| crystal | symmetry | case | functional | remark | result | measured |
|---|---|---|---|---|---|---|
| tetragonal tellurium dioxide | P41212, #92 | wavelength: 193 | HSE06 with independent particles, at long wavelengths | - | long-wave refractive index by independent particles on HSE06's bands 1.93; long-wave birefringence by independent particles on HSE06's bands 0.136 | refractive index = 2.204 (for light of 1,060 nm polarised in the basal plane); TeO2 (tellurite, Pbca): size of the birefringence = 0.35 (single crystal, at 671 nm) |
| cubic Rh3Ir | Pm-3m, #221 | -3% [001] uniaxial strain | GAM | - | lowest optical phonon at the zone centre (negative if imaginary) 162.9 cm⁻¹ | - |
| monoclinic Ca3Hf2ZrN6 | C2/m, #12 | - | r2SCAN meta-GGA | - | hole Frohlich coupling 1.04; hole polaron binding 75 meV; hole polaron mass 0.61 m_e; mean longitudinal polar phonon 71 meV | - |
| rhombohedral Sc8CP3S4 | R-3m, #166 | - | r2SCAN meta-GGA | - | states at the Fermi level per eV per atom of its element (Sc 3d) 0.55; states at the Fermi level per eV per atom of its element (C 2p) 0.059; states at the Fermi level per eV per atom of its element (P 3p) 0.074; states at the Fermi level per eV per atom of its element (S 3p) 0.064 | - |
| monoclinic Na2MnGeO4 | Pc, #7 | - | r2SCAN+U | - | net magnetic moment 0.00 μB/atom | - |
| orthorhombic ordered Sr1.5Ca1.5Ag2 | Amm2, #38 | - | r2SCAN meta-GGA | - | elastic constant (C11) 37.6 GPa; elastic constant (C12) 25.2 GPa; elastic constant (C13) 25.0 GPa; elastic constant (C22) 46.9 GPa; elastic constant (C23) 18.0 GPa; elastic constant (C33) 44.1 GPa | - |
| tetragonal Cs3CoF5 | I4/mcm, #140 | - | r2SCAN+U | - | net magnetic moment 0.33 μB/atom | - |
| K2CuO2 | - | thin film exposing the (110) face, ~11 Å thick, indexed on the ordered crystal's axes, outermost Cu replaced by Ni | r2SCAN meta-GGA | - | largest spin moment on one atom 1.328 μB | - |
| triclinic K2Au(HF2)F4 | P-1, #2 | - | r2SCAN shifted to the HSE06 gap | - | refractive index at long wavelengths 1.47; electronic permittivity 2.17; refractive index at 589 nm 1.49; birefringence at long wavelengths 0.120; birefringence at 589 nm 0.132; Abbe number 51 | - |
| rhombohedral Na4TaNb3N8 | R-3m, #166 | - | r2SCAN meta-GGA | - | formation energy -1.02 eV/atom | - |
| Rb2CuAs | Cmcm | - | r2SCAN+rVV10 | - | volume 30.2 Å³/atom | - |
| HfNb2C3 | P-3m1 | - | r2SCAN meta-GGA | - | calculated band gap 0.00 eV | - |
| β-acetonitrile (MeCN) | - | at a pressure of 2 GPa | PBEsol+D3(BJ) | - | mean electron effective mass 0.94 m_e | - |
| tetragonal Ag2GaAlSe4 | I-4, #82 | - | r2SCAN+rVV10 shifted to the HSE06 gap | - | refractive index at long wavelengths 2.55; electronic permittivity 6.53; refractive index at 589 nm 2.84; birefringence at long wavelengths 0.050; birefringence at 589 nm 0.070; onset of direct absorption at 1 per μm 2.03 eV | - |
| triclinic Cd3Hg3S2Se4 | P1, #1 | - | r2SCAN meta-GGA | - | volume 28.0 Å³/atom | - |
| triclinic C2H6K3O8P | P-1, #2 | - | r2SCAN+rVV10 | - | nearest neighbours (H–O) 0.97 Å; nearest neighbours (H–C) 1.09 Å; nearest neighbours (C–O) 1.26 Å; nearest neighbours (P–O) 1.51 Å; nearest neighbours (K–O) 2.68 Å | - |
| orthorhombic Mn2SnS4 (201) surface | Cmmm, #65 | outermost layer Mn2SnS4, subsurface Mn2SnS4, from the bulk band edges | r2SCAN meta-GGA | - | surface ionization energy 5.51 eV | - |
| CuInI2Br2 | P1 | - | r2SCAN+rVV10 | - | hole mass (at 7° from c) 1.3 m_e; hole mass (at 23° from [1−10]) 3.2 m_e; hole mass (at 18° from the normal to the bc plane) 7.0 m_e | - |
| monoclinic Rb2PbNp2Se6 | C2/m, #12 | - | r2SCAN+rVV10 | - | sizes of spin moments (with spin-orbit coupling, Np) 2.89 μB | - |
| cubic NaCl(100) on a trigonal Te(10-10) substrate | - | - | r2SCAN+rVV10 with HSE06 band edges | - | valence offset (film less substrate) -2.91 eV; conduction offset (film less substrate) 3.36 eV | - |
| glassy B10.3Si10.3Al9.9Ba9.1O60.2 | - | - | r2SCAN with HSE06's shift | a learned potential made the glass | calculated Tauc gap 6.307 eV; refractive index at 633 nm 1.596 | - |
| hexagonal Mg2WSe5 | P-6m2, #187 | - | r2SCAN+rVV10 | - | calculated band gap 0.00 eV | - |
| monoclinic Ag2HgGeTe2S2 | C2, #5 | - | r2SCAN+rVV10 | - | elastic constant (C44) 18.8 GPa; elastic constant (C55) 12.2 GPa; elastic constant (C66) 19.3 GPa; elastic constant (C15) -5.1 GPa; elastic constant (C25) 0.7 GPa; elastic constant (C35) 5.6 GPa | - |
| monoclinic dicalcium hexaborate | P21/c, #14 | lithium substitutional on calcium, Wyckoff position 4e (0.42, 0.16, 0.64), at the chemical potential limit most favorable to the defect | r2SCAN with HSE06 band edges | further charges may be stable | formation energy with Fermi level at valence band top (charge 0) 1.49 eV; formation energy with Fermi level at valence band top (charge -1) 3.23 eV | - |
| tetragonal CrRh6Pd | P4/mmm, #123 | - | r2SCAN meta-GGA | metallic, and in good metals electrons carry most of the heat | bulk over shear modulus 1.76; longitudinal sound speed 5.99 km/s; transverse sound speed 3.40 km/s; mean sound speed 3.78 km/s; Debye temperature 470 K; minimum lattice thermal conductivity 1.2 W/(m K) | - |
| orthorhombic LiBaYS3 | Cmcm, #63 | - | HSE06 hybrid DFT | - | calculated band gap 2.77 eV | - |
| CaCu4Tl | F-43m | - | HSE06 hybrid DFT | - | formation energy -0.12 eV/atom | - |
| monoclinic InIrSe3 | C2/m, #12 | - | r2SCAN meta-GGA | - | electron mass (at 10° from [101]) 0.22 m_e; electron mass (along b) 0.30 m_e; electron mass (at 11° from [10−1]) 0.54 m_e | - |
| tetragonal SrPb2Bi | P4/mmm, #123 | - | PET-OMat-S (machine-learned potential) | - | lowest optical phonon at the zone centre (negative if imaginary) 28.01 cm⁻¹ | - |
| LuSc3S3O4 | Amm2 | - | HSE06 hybrid DFT | - | highest zone-centre vibration of the computed cell 612.1 cm⁻¹ | - |
| tetragonal Pt7InSn2Bi2 | I4/mmm, #139 | - | r2SCAN meta-GGA | - | plasma frequency 4.88 eV; rms Fermi velocity 6.40 ×10⁵ m/s; resistivity times mean free path 14.6 ×10⁻¹⁶ Ω m²; lowest plasma frequency 3.30 eV; highest plasma frequency 5.50 eV; resistivity times mean free path along best axis 11.7 ×10⁻¹⁶ Ω m² | - |
| orthorhombic Y6Co2Ge | Immm, #71 | - | r2SCAN meta-GGA | - | largest spin moment within a sphere 1.17 μB | - |